Calculated properties

Crystal; Space group; Theory; Volume per atom [Å^3/atom]; experiment
tetragonal PdCu₄; P4₂/m, no. 84; r²SCAN; 12.2; volume 12.44 Å³/atom (diffraction)
cubic ScCu₂Al; Fm-3m, no. 225; r²SCAN; 14.6; -
tetragonal Sr₂PtAg; P4/mmm, no. 123; r²SCAN; 26.9; -
trigonal La₃SeS₂; P-3m1, no. 164; optB88-vdW; 26.4; -
tetragonal UAsSe; P4/nmm, no. 129; r²SCAN; 23.1; volume 22.11 Å³/atom (diffraction)
hexagonal NaNbSe₂; P6₃/mmc, no. 194; r2SCAN+rVV10; 20.1; volume 20.10 Å³/atom (diffraction)
tetragonal YPd₁₂Sn₃; P4/mmm, no. 123; r²SCAN; 16.3; -
ZnGa2GeAs4; I-42m; r²SCAN; 22.7; -
Ni4Br5Cl3; P1; rVV10; 23.0; -
monoclinic LaYSeS; Cm, no. 8; PET-MAD-S 1.6 (machine-learned potential); 24.8; -
PtCoO2; R-3m; PET-OMat-S (machine-learned potential); 10.5; -
KCuSe; Cmcm; AM05; 35.0; KCuSe (P63/mmc): volume 24.06 Å³/atom (diffraction)